Simulation summary

When CoNi$_4$Si$_8$Zn$_2$ (space group I$\bar{4}$m2) (spin-orbit: if heavy) is calculated with r²SCAN, the ω$_{log}$ is 23.1 meV, the clean-limit London penetration depth (r2SCAN, with any spin-orbit correction) is 40 nm, the r2SCAN superconducting coherence length in the clean limit, including any spin-orbit correction is 3313 nm and the r2SCAN λ⟨ω²⟩ with spin-orbit correction where applied is 331 meV².
When SnNb$_2$O$_6$ (tin niobate) (space group C2/c) is calculated with BEEF-vdW, the computed energy band gap is 2.07 eV. In experiments on SnNb2O6 (C2/c), the band gap is 2.3 eV.